Sr2Mg2Sb3 (space group #12) by r2SCAN+rVV10 => average phonon frequency of the Sr atoms 101 cm-1, average phonon frequency of the Mg atoms 216 cm-1, average phonon frequency of the Sb atoms 102 cm-1
InTlF6 (space group #148) by DFT-PBEsol => ΔE_f -2.14 eV/atom
CBTS (space group #5) by r2SCAN + spin-orbit coupling (remark: The undoped crystal's own electrons and holes change the coefficient by 10 μV/K or more up to 10¹⁸ per cm³ at 900 K, and the second set's often at heavier doping and lower temperature too. Those values hang on the gap, and on giving electrons and holes the same relaxation time. r2SCAN usually makes a gap too narrow. HSE06 gives these bands a gap of 2.13 eV) => intrinsic S(900 K) along the σ_max axis -394 uV/K, Seebeck coefficient α without doping (second most conductive axis, T = 900 K) -502 uV/K, Seebeck coefficient α without doping (third most conductive axis, T = 900 K) -630 uV/K
cubic TaIr3(110)/cubic ruthenium monosilicide (110) interface by r2SCAN+rVV10 with HSE06 band edges (remark: this method failed a lab check: a barrier's change between two metals on one substrate) => n-type Schottky barrier 0.41 eV, p-type Schottky barrier 0.29 eV
BaPbSe2 (space group #194), cell parameters taken from BaCaSe2 by MACE-MPA-0 (machine-learned potential) => min. optical phonon freq. at Γ (imag. as negative) 34.32 cm-1
(001) K2MgH4 surface (space group #139), 13.4 Å thick by r2SCAN+rVV10 => surface electron affinity χ 0.46 eV
Cd8SbAsP2I4 (space group P-4) by r2SCAN+rVV10 => ΔE_f -0.32 eV/atom
SnGe3Te4 (space group #160), hole carriers by HSE06 + spin-orbit coupling => thermoelectric power (TEP) at 600 K with doping of 1e+18 per cubic centimetre 109 uV/K, thermoelectric power (TEP) at 600 K with doping of 1e+19 per cubic centimetre 182 uV/K, thermoelectric power (TEP) at 600 K with doping of 1e+20 per cubic centimetre 151 uV/K
Sr5Ti2N6 (space group #15), substitutional cobalt impurity at the titanium site (CoTi) by r2SCAN with HSE06 band edges (remark: further charges may be stable) => N_unpaired (q = +2) 1, N_unpaired (q = -1) 4, N_unpaired (q = -2) 3
Ca2CuO2Br (space group #166) by DFT-r2SCAN => conduction-band effective mass parallel to the ab plane 0.93 mₑ, electron mass parallel to the c-axis 4.4 mₑ
La2CoB10 (space group #55) by DFT-r2SCAN => magnitude of the Co quadrupole coupling constant 62.0 MHz, max. NQR freq. (Co) 13.2 MHz
tetragonal dizirconium silicide (101)/cubic copper(110) interface, coincidence cell 4 by r2SCAN+rVV10 => work of separation 3.26 J/m2, shortest nearest-neighbour distance across the interface 2.34 angstrom, interfacial contact potential -1.26 eV
Ti4CAs2N (space group #164) by DFT-r2SCAN => product of resistivity and electron mean free path along the least favourable axis 16.7 ×10⁻¹⁶ Ω m²
Y2CuTe4 (space group Fd-3m) by r2SCAN+rVV10 => nearest-neighbour Cu–Te distance 2.58 angstrom, nearest-neighbour Y–Te distance 3.06 angstrom
cadmium metasilicate (space group #148) by evGW0@r2SCAN => calculated E_gap 4.69 eV [observed: CdSiO3 (P21/c): band gap = 5.1 eV (powder, 10 K, synchrotron UV-VUV luminescence excitation edge)]
Ag2Te2Se (space group #2) by r2SCAN+rVV10 => 24 component of the elastic stiffness tensor in Voigt notation 3.0 GPa, 25 component of the elastic stiffness tensor in Voigt notation -4.3 GPa, 26 component of the elastic stiffness tensor in Voigt notation -4.0 GPa, 34 component of the elastic stiffness tensor in Voigt notation -1.3 GPa, 35 component of the elastic stiffness tensor in Voigt notation -0.5 GPa, 36 component of the elastic stiffness tensor in Voigt notation -9.5 GPa
Mg2SeS (space group P-4m2) by DFT-r2SCAN => E_above_hull 26 meV per atom, E_coh per atom 3.77 eV/atom, crystal density 2.71 g cm⁻³
La2AsSe (space group #123) by r2SCAN+SOC => near-Fermi-level density of states (DOS, window half-width ≈ 0.4 eV) 0.404 states/eV per atom
Ti4Zn3Hg (space group I4/mmm) by DFT-HSE06 => min. optical phonon freq. at Γ (imag. as negative) 95.18 cm-1
Fe5Ga (space group #65), under biaxial strain of -0.8% in the (001) plane by DFT-PBEsol => calculated E_gap 0.00 eV
Sr3MgPtO6 (space group #167) by DFT-r2SCAN => static relative permittivity 11.7
C18H36La2O18S6 (space group #2) by r2SCAN+rVV10 => electron band mass 27.00 mₑ
zincblende gallium arsenide (space group #216), selenium–silicon defect pair (SeAs–SiGa) by DFT-HSE06 => (2+/0) transition level above the valence band 1.08 eV, (2+/0) transition level below the conduction band 0.27 eV
hexagonal tantalum disulfide (0001)/orthorhombic barium germanate (001) interface by r2SCAN+rVV10 => shortest nearest-neighbour distance across the interface 2.81 angstrom, interface dipole barrier 0.724 eV
Mg3Ti3In2 (space group #38) by DFT-r2SCAN => nearest-neighbour Ti–In distance 2.94 angstrom, nearest-neighbour Mg–Ti distance 2.96 angstrom, distance between nearest magnesium atoms 2.97 angstrom
TiMo5 (space group #123) by DFT-r2SCAN => ρλ along the c-axis 10.50 10⁻¹⁶ Ω m²
Sr2Cu(BO3)2 (space group #14), for T = 300 K by DFT-r2SCAN => ω at 50% κ_ph accumulation 52 cm-1, ω at 90% κ_ph accumulation 142 cm-1
CdGaBr5 (space group #15) by r2SCAN+rVV10 shifted to the HSE06 gap => static refractive index n(0) 1.93, ion-clamped dielectric constant 3.71, n(589 nm) 2.00, long-wavelength birefringence 0.063, refractive-index anisotropy at 589 nm 0.069, Abbe value 18
cubic niobium monoxide (110)/cubic lanthanum aluminate (110) interface by r2SCAN+rVV10 => shortest nearest-neighbour distance across the interface 1.83 angstrom, interface dipole barrier -0.229 eV
YVSe2S2 (space group #2) by r2SCAN + spin-orbit coupling => valence-band spin splitting 0.00 meV, spin-splitting parameter α of the valence band 0.00 eV Å, CB spin splitting 0.00 meV, spin-splitting coefficient α for conduction electrons 0.00 eV Å
NbCoSi (space group #62) by r2SCAN + spin-orbit coupling (remark: The undoped crystal's own electrons and holes change the coefficient by 10 μV/K or more up to 10²¹ per cm³ at 300 K, up to 10²¹ at 600 K and up to 10²¹ at 900 K, and the second set's often at heavier doping and lower temperature too. Those values, of which some even have their sign reversed, hang on the overlap, and on giving electrons and holes the same relaxation time) => intrinsic Seebeck coefficient along the c axis at 300 K 10 uV/K, intrinsic Seebeck coefficient along the c axis at 600 K 5 uV/K, intrinsic Seebeck coefficient along the c axis at 900 K 3 uV/K
UCd2O5 (space group #15) by DFT-PBEsol => atomic volume 14.5 Å^3/atom